{"compound": "In(NH3)3Cl3", "space_group": "No. 2", "method": "r2SCAN+rVV10", "energy above hull [meV/atom]": 0.0, "cohesive energy [eV/atom]": 3.39, "density [g/cm³]": 2.44}
{"compound": "Fe2CrO5", "space_group": "No. 15", "method": "r2SCAN+U", "field gradient Vzz (Fe) [×10²¹ V/m²]": -3.32, "field gradient's asymmetry (Fe)": 0.98, "field gradient Vzz (Cr) [×10²¹ V/m²]": -7.77, "field gradient's asymmetry (Cr)": 0.88, "quadrupole coupling size (Cr) [MHz]": 28.2, "highest NQR line (Cr) [MHz]": 15.8}
{"compound": "Ta4SiC2", "space_group": "No. 63", "method": "r²SCAN", "density [g/cm³]": 13.71, "energy above competing phases [meV/atom]": 65, "cohesive energy [eV/atom]": 8.02, "states at Fermi level [per eV per atom]": 0.30}
{"compound": "Sc3BiAs", "space_group": "No. 62", "method": "r²SCAN", "density [g/cm³]": 6.02, "energy above competing phases [meV/atom]": 26, "cohesive energy [eV/atom]": 4.47, "states at Fermi level [per eV per atom]": 0.71}
{"compound": "Ag2HgGeTe3Se", "space_group": "No. 8", "method": "r2SCAN with spin–orbit coupling", "remark": "The undoped crystal's own electrons and holes change the coefficient by 10 μV/K or more up to 10¹⁸ per cm³ at 300 K, up to 10¹⁹ at 600 K and up to 10²⁰ at 900 K, and the second set's often at heavier doping and lower temperature too. Those values, of which some even have their sign reversed, hang on the gap, and on giving electrons and holes the same relaxation time. r2SCAN usually makes a gap too narrow. HSE06 gives these bands a gap of 0.38 eV", "undoped Seebeck coefficient (best conducting, 300 K) [μV/K]": -21, "undoped Seebeck coefficient (best conducting, 600 K) [μV/K]": -73, "undoped Seebeck coefficient (best conducting, 900 K) [μV/K]": -93, "undoped Seebeck coefficient (second, 300 K) [μV/K]": -42, "undoped Seebeck coefficient (second, 600 K) [μV/K]": -75, "undoped Seebeck coefficient (second, 900 K) [μV/K]": -130}
{"compound": "Rb2SiAs2 (010) surface", "space_group": "No. 72", "system": "Rb-terminated, with As beneath, from the bulk band edges", "method": "r2SCAN+rVV10", "surface electron affinity [eV]": 1.1}
{"compound": "TiZr2Ga2", "space_group": "P4/mbm", "method": "GGA-PBEsol", "net magnetic moment [μB/atom]": 0.2}
{"compound": "ditantalum silicide", "space_group": "No. 140", "method": "PBEsol with spin–orbit coupling", "resistivity at 300 K (a) [μΩ cm]": 48, "resistivity at 300 K (c) [μΩ cm]": 31, "measured": "resistivity 124 μΩ cm (C16), resistivity 124 μΩ cm (293 K)"}
{"compound": "SrPtIn4", "space_group": "No. 51", "method": "r²SCAN", "mean Bader charge (Sr) [e]": 1.36, "mean Bader charge (Pt) [e]": -1.39, "mean Bader charge (In) [e]": 0.01}
{"compound": "Zr2PdZn2", "space_group": "No. 127", "method": "MACE-MPA-0 (machine-learned potential)", "remark": "doubtful: it relaxed to a cell whose proportions differ from the given one's by over 8%", "elastic constant C11 [GPa]": -41.83, "elastic constant C12 [GPa]": 280.8, "elastic constant C13 [GPa]": 95.10, "elastic constant C33 [GPa]": 140.0, "elastic constant C44 [GPa]": 57.05}
{"compound": "Ba2Ti4O9F2", "space_group": "No. 12", "method": "r²SCAN", "theoretical least direct gap slope with log volume [eV]": -1.57, "hydrostatic bulk modulus [GPa]": 133}
{"compound": "monoclinic indium tantalate", "system": "ε_biax = -1% in the (001) plane", "method": "HSE12s", "volume [Å³/atom]": 12, "measured": "unstrained InTaO4 (P2/c): volume 11.98 Å³/atom (diffraction)"}